Simulation summary

| compound | symmetry | system | method | result | experiment |
|---|---|---|---|---|---|
| Ca2HgSb2 | Cmc21 | - | hybrid DFT (HSE06) | calculated band gap 0.6 eV | - |
| Ca2Sn2As3P | C2 | - | a fit to the RPA's screening (on r2SCAN's bands) | inverse range of the screening 1.16 Å⁻¹ | - |
| Y₆BSe₃S₂ | #12 | - | DFT (r2SCAN) | nearest neighbours (Y–B) 2.59 Å; nearest neighbours (Y–S) 2.78 Å; nearest neighbours (Y–Se) 2.88 Å | - |
| ramsdellite titania | #62 | -1% biaxial strain in the (100) plane | hybrid DFT (HSE06) | lattice constant a 9.507 Å; lattice constant b 2.924 Å; lattice constant c 4.844 Å; density 3.939 g/cm³; mean distance to the nearest neighbour 1.883 Å; shortest distance from O to its first shell of neighbours 1.878 Å | TiO2 (Pnma): a = 9.459, b = 2.958, c = 4.902 Å (diffraction, on the paper's own axes); unstrained TiO2 (TiO2-R (ramsdellite), Pnma): density 3.87 g/cm³ |
| CuHf₂As₃ | #115 | - | DFT (r2SCAN) | states at Fermi level with spin-orbit coupling 0.32 per eV per atom | - |
| PbY₃C | #221 | - | DFT (r2SCAN) | band centre from the Fermi level (filled shells, C 2p) -2.59 eV | - |
| K2Bi8Se13 | C2/m | at 300 K | r2SCAN+rVV10 | median speed (heat carriers along the worst direction) 0.99 km/s; median lifetime (heat carriers along the worst direction) 31 ps | - |
| K2ZnSn2Se6 | P4/ncc | - | r2SCAN+rVV10 | energy above hull 0.0 meV/atom; cohesive energy 3.28 eV/atom; density 4.37 g/cm³; formation energy with spin-orbit coupling -0.856 eV/atom | K2ZnSn2Se6 (tetragonal): density 4.366 g/cm³ (calculated from the unit cell, X-ray) |